Calculated properties

crystal	space group	case	functional	remark	result	expt.
KGeO(PO4)	Pna21	interstitial H, in the growth that favours it most	r²SCAN with HSE06 band edges	-	E<sub>form</sub> (E<sub>F</sub> at midgap) 0.49 eV	-
La<sub>2</sub>Ni<sub>3</sub>RuSb<sub>4</sub>	#115	-	r²SCAN	-	net magnetic moment μ 0.10 μ_B/atom	-
C10H8ClN3O2Zn	P-1	-	r²SCAN+rVV10	-	slope of E<sub>g</sub> versus pressure -88.4 meV/GPa; calculated volumetric deformation potential of the energy gap 1.29 eV; calculated V(∂E<sub>g</sub>^dir/∂V) 1.31 eV; inverse volume compressibility 14.6 GPa	-
AlCrGeO<sub>6</sub>	#102	at 600 K	r²SCAN+U	-	lattice thermal conductivity κ<sub>L</sub> in the a direction 6.5 W m-1 K-1; lattice thermal conductivity κ<sub>l</sub> in the b direction 6.5 W m-1 K-1; c-axis phonon thermal conductivity k<sub>ph</sub> 8.2 W m-1 K-1	-
Ta<sub>2</sub>Pd<sub>9</sub>Zn	#123	-	r²SCAN	-	unscreened free-carrier plasma energy ħω_p 2.23 eV; lowest principal unscreened plasma frequency 1.97 eV; first (lowest) plasmon energy 21.81 eV; solar energy absorption of an opaque layer 40 %; light transmittance τ<sub>v</sub> of a 10 nm layer 10 %; spectral width of the indefinite-permittivity range 0.00 eV	-
YAgP<sub>2</sub>Se<sub>6</sub>	#163	-	r²SCAN+rVV10	-	in-plane electron effective mass m*<sub>ab</sub> 0.93 m_0; electron effective mass along the c axis 8.0 m_0	-
Er<sub>2</sub>Mo<sub>2</sub>C<sub>3</sub>(100) surface	#12	C termination above Er	r²SCAN	-	work function Φ 5.11 eV	-
Ca<sub>2</sub>Pd<sub>6</sub>B	#225	-	r²SCAN	-	zz component of the Ca electric-field-gradient tensor in its principal axis system 0.00 ×10²¹ V/m²; zz component of the Pd electric-field-gradient tensor in its principal axis system -5.63 ×10²¹ V/m²; electric field gradient asymmetry η at the palladium nucleus 0.00; magnitude of the Pd quadrupole coupling constant 89.8 MHz; frequency of the uppermost Pd NQR line 26.9 MHz; zz component of the B electric-field-gradient tensor in its principal axis system 0.00 ×10²¹ V/m²	-
orthorhombic Ni<sub>4</sub>B<sub>3</sub>	-	on the r2SCAN structure	RPA	-	cohesive energy 5.02 eV/atom	-
Sr<sub>3</sub>Pd<sub>2</sub>Sn<sub>9</sub>	#71	-	r²SCAN	-	intraband plasma frequency 3.62 eV; root-mean-square Fermi velocity 5.71 ×10⁵ m/s; ρ·λ 22.9 ×10⁻¹⁶ Ω m²; minimum plasma frequency 3.44 eV; Drude plasma energy (maximum over directions) 3.76 eV; ρ<sub>0λ</sub> along the best axis 22.8 ×10⁻¹⁶ Ω m²	-
Na<sub>3</sub>Ga<sub>3</sub>WO<sub>6</sub>(AsO<sub>4</sub>)<sub>2</sub>	#150	-	r²SCAN	-	incompressibility 64 GPa	-
β-hafnium oxyphosphate	-	neutral vacant oxygen site, site 8f at 0 0.06 0.62, O-rich	r²SCAN	-	formation energy before relaxation 5.39 eV; net moment change 0.0 μB	-
CaSn2	P63/mmc	-	r²SCAN+rVV10	-	incompressibility 40 GPa	-
pentasilver orthoperiodate (Ag<sub>5</sub>IO<sub>6</sub>)	#167	-	MS2	-	V/N 13.5 Å^3/atom	volume 13.63 Å³/atom (diffraction)
La6WO12	R-3	at 600 K	r²SCAN	-	upper cut-off frequency enclosing 50% of the integrated spectral thermal conductivity κ(ω) 54 cm-1; upper cut-off frequency enclosing 90% of the integrated spectral thermal conductivity κ(ω) 140 cm-1	-
ordered AgInTe<sub>0.5</sub>Se<sub>1.5</sub>	#5	cobalt-on-indium substitution	r²SCAN+rVV10 with HSE06 band edges	-	ε(0/-1) − E<sub>v</sub> 0.41 eV; E<sub>c</sub> − ε(0/-1) 0.52 eV	-
HfNi<sub>2</sub>Te<sub>3</sub>	#12	-	OFR2	doubtful: it includes the strain energy of another functional's geometry	formation energy from the elements -0.49 eV/atom	-
Rh2O3	Pbcn	interstitial H	HSE06	-	ε(+1/0) − E<sub>v</sub> 1.64 eV; E<sub>c</sub> − ε(+1/0) 0.90 eV	-
TiSSe	P3m1	-	r²SCAN+D3(BJ)	-	lowest optical phonon frequency at Γ (imaginary shown as negative) 26.71 cm-1	-
BeGaHfN<sub>3</sub>	#9	-	an optimally tuned hybrid with spin-orbit coupling	-	calculated band gap E<sub>g</sub> 4.03 eV	-
Cs2Hg2SnCl4	I4/mmm	-	r²SCAN+rVV10	-	zz component of the Cs electric-field-gradient tensor in its principal axis system 2.34 ×10²¹ V/m²; electric field gradient asymmetry η at the cesium nucleus 0.00; magnitude of the Cs quadrupole coupling constant 0.194 MHz; frequency of the uppermost Cs NQR line 0.042 MHz; zz component of the Sn electric-field-gradient tensor in its principal axis system -27.8 ×10²¹ V/m²; electric field gradient asymmetry η at the tin nucleus 0.00	-
ordered BaPt<sub>2</sub>Sn<sub>1.5</sub>Ge<sub>0.5</sub>	#115	-	r²SCAN	-	V/N 23.5 Å^3/atom	-
1:2 ordered perovskite barium magnesium niobium oxide	-	barium on the magnesium site	r²SCAN with HSE06 band edges	-	ε(+2/0) − E<sub>v</sub> 1.44 eV; E<sub>c</sub> − ε(+2/0) 2.83 eV	-
cesium scandium double molybdate (CsScMo<sub>2</sub>O<sub>8</sub>)	#164	-	r²SCAN shifted to the HSE06 gap	-	absorption threshold for vertical transitions at α = 1 μm⁻¹ 5.39 eV; calculated energy difference ΔE (absorption onset minus band gap) 0.18 eV; absorption threshold for vertical transitions at α = 10 μm⁻¹ 5.57 eV; α<sub>dir</sub>(589 nm) 0.00 per μm; ideal solar cell efficiency for a 0.5 μm thick absorber with direct absorption only 0.0 %	-
TiZrV2N4	P3m1	-	PET-OMat-S (machine-learned potential)	-	V/N 11.7 Å^3/atom	-
Mg<sub>2</sub>CuGaSe<sub>4</sub>	#40	-	PET-MAD-S 1.6 (machine-learned potential)	-	transverse elastic wave velocity in the polycrystal 2.251 km/s; θ<sub>D</sub> from the mean sound velocity 259.8 K	-
Ti<sub>3</sub>NiPt<sub>2</sub>GaAl<sub>2</sub>	#38	-	r²SCAN	-	log-log slope of magnetic moment versus volume -0.29; inverse volume compressibility 167 GPa	-
Sc<sub>2</sub>AuGa	#123	-	r²SCAN	metallic, and in good metals electrons carry most of the heat	bulk/shear modulus ratio 2.46; longitudinal sound velocity 4.40 km/s; transverse sound velocity 2.26 km/s; Debye velocity 2.53 km/s; Θ<sub>D</sub> 282 K; κ<sub>ph</sub>,min 0.69 W m-1 K-1	-
MnSc<sub>2</sub>TeO<sub>8</sub>	#65	-	r²SCAN+U	-	modulus of rigidity (G) 99.0 GPa; elastic modulus 253 GPa; Poisson ratio (ν) 0.28; ρ 4.92 g/cm3; inverse volume compressibility 182 GPa; universal anisotropy factor A<sub>U</sub> 2.0	-
NbPd6Sb	P4/mmm	-	r²SCAN	-	wavelength at the reflectance minimum 440 nm; R<sub>min</sub> at the reflectivity dip 55 %	-
RuIr<sub>3</sub>	#139	-	r²SCAN	-	V/N 14.0 Å^3/atom	-
Ca<sub>3</sub>Mg<sub>2</sub>Au<sub>3</sub>	#162	-	LDA	-	N(E) within ~0.4 eV of E<sub>F</sub> 0.553 states/eV per atom	-